First-principles data

Q: What does HSE give for Cd2AuAlS4 [I-42m]?
A: The calculated smallest direct gap is 1.83 eV.

Q: What does HSE give for Ba3V(BO3)3 [R-3]?
A: The calculated smallest direct gap is 3.17 eV.

Q: What does HSE give for C24H40N2O12 [P-1]?
A: The calculated smallest direct gap is 3.28 eV and the bandgap calculated with spin–orbit coupling (SOC) is 3.23 eV.

Task: estimate the r²SCAN result for YbAlO3 (ytterbium aluminum oxide) [Pnma].
Answer: calculated smallest direct gap 0.86 eV and bandgap calculated with spin–orbit coupling (SOC) 0.61 eV
Experimentally, it has an optical gap of 5.0 eV (295 K, optical absorption edge).

Task: estimate the HSE result for Sr(OH)I [C2/m].
Answer: calculated smallest direct gap 5.02 eV, bandgap calculated with spin–orbit coupling (SOC) 4.74 eV and calculated SOC-corrected minimum direct gap 4.78 eV

Q: What does HSE give for spurrite Ca5Si2O8(CO3)?
A: The calculated smallest direct gap is 6.42 eV and the bandgap calculated with spin–orbit coupling (SOC) is 6.39 eV.

Q: What does HSE give for Cu2HgSnSeS3 [Cm]?
A: The calculated smallest direct gap is 0.62 eV.

Q: What does HSE give for NaInSb2 (sodium indium antimonide) [Pca21]?
A: The calculated smallest direct gap is 1.37 eV.

Q: What does HSE give for RbCe2SbS8 [Cm]?
A: The calculated smallest direct gap is 1.90 eV, the bandgap calculated with spin–orbit coupling (SOC) is 1.74 eV and the calculated SOC-corrected minimum direct gap is 1.74 eV.

Task: estimate the r²SCAN result for CsCl-type CsBr.
Answer: calculated smallest direct gap 5.19 eV
In the lab, it shows a band gap of 7.3 eV.

Task: estimate the HSE result for SrS3O10 [P21/c].
Answer: calculated smallest direct gap 7.22 eV and bandgap calculated with spin–orbit coupling (SOC) 7.22 eV

Q: What does HSE give for C10H8Cl2Fe [C2/c]?
A: The calculated smallest direct gap is 4.92 eV and the bandgap calculated with spin–orbit coupling (SOC) is 4.86 eV.

Task: estimate the HSE result for Sc4Ti3O12 (scandium titanium oxide) [P-1].
Answer: calculated smallest direct gap 4.51 eV

Q: What does HSE give for RbFeTe2 (rubidium iron telluride) [C2/c]?
A: The calculated smallest direct gap is 1.54 eV and the bandgap calculated with spin–orbit coupling (SOC) is 1.26 eV.

Task: estimate the HSE result for Na2Li3TlBr6 (sodium lithium thallium bromide) [C2/m].
Answer: calculated smallest direct gap 4.44 eV, bandgap calculated with spin–orbit coupling (SOC) 3.43 eV and calculated SOC-corrected minimum direct gap 4.23 eV

Task: estimate the r2SCAN+U result for W(AsO3)(AsO4) [P213].
Answer: calculated smallest direct gap 3.05 eV

Q: What does r2SCAN+rVV10 give for ordered Cs0.5Rb0.5CaBi [P4mm]?
A: The calculated smallest direct gap is 1.58 eV and the bandgap calculated with spin–orbit coupling (SOC) is 1.11 eV.

Task: estimate the HSE result for C16H30CrO4P2 [P-1].
Answer: calculated smallest direct gap 4.37 eV and bandgap calculated with spin–orbit coupling (SOC) 4.36 eV

Q: What does HSE give for TiRuZn4 intermetallic [F-43m]?
A: The calculated smallest direct gap is 0.26 eV, the bandgap calculated with spin–orbit coupling (SOC) is 0.21 eV and the calculated SOC-corrected minimum direct gap is 0.21 eV.

Q: What does PBE0 give for tetragonal Ru2Ge3?
A: The calculated smallest direct gap is 1.41 eV.
When Ru2Ge3 (P-4c2) is measured, the band gap is 0.34 eV (tetragonal high-temperature phase, high-temperature phase, gap derived from resistivity, resistivity vs temperature).

Q: What does HSE give for RbMgAlF6 (rubidium magnesium aluminum fluoride) [Imma]?
A: The calculated smallest direct gap is 9.10 eV and the bandgap calculated with spin–orbit coupling (SOC) is 8.90 eV.

Task: estimate the HSE result for KCaSmBr6 (potassium calcium samarium bromide) [P-31c] (remark: 4f levels left out).
Answer: calculated smallest direct gap 5.60 eV

Task: estimate the HSE result for MgTe (magnesium telluride) [R3m].
Answer: calculated smallest direct gap 2.32 eV
In experiments on MgTe (F-43m), the band gap is 3.6 eV.

Q: What does HSE give for LiVSi2O6 clinopyroxene [C2/c]?
A: The calculated smallest direct gap is 3.44 eV.

Task: estimate the HSE result for SrYCuTe3 (strontium yttrium copper telluride) [Cmcm].
Answer: calculated smallest direct gap 1.52 eV

Q: What does HSE give for C10H9NO [P21]?
A: The calculated smallest direct gap is 4.27 eV and the bandgap calculated with spin–orbit coupling (SOC) is 4.27 eV.

Q: What does r2SCAN+rVV10 give for C17H14FNO3 [P21]?
A: The calculated smallest direct gap is 4.21 eV.

Q: What does r²SCAN give for K5CuO2(CO3) [Aem2]?
A: The calculated smallest direct gap is 1.49 eV.

Q: What does HSE give for Mn2ZrF8 (manganese zirconium fluoride) [C2/m]?
A: The calculated smallest direct gap is 5.64 eV.

Task: estimate the HSE result for KLiRhCl6 [P312].
Answer: calculated smallest direct gap 1.37 eV

Q: What does HSE give for K3Ca2NpO6 (potassium calcium neptunium oxide) [C2/m]?
A: The calculated smallest direct gap is 3.22 eV.

Q: What does HSE give for LaMgGeF [P4/nmm]?
A: The calculated smallest direct gap is 0.41 eV, the bandgap calculated with spin–orbit coupling (SOC) is 0.32 eV and the calculated SOC-corrected minimum direct gap is 0.32 eV.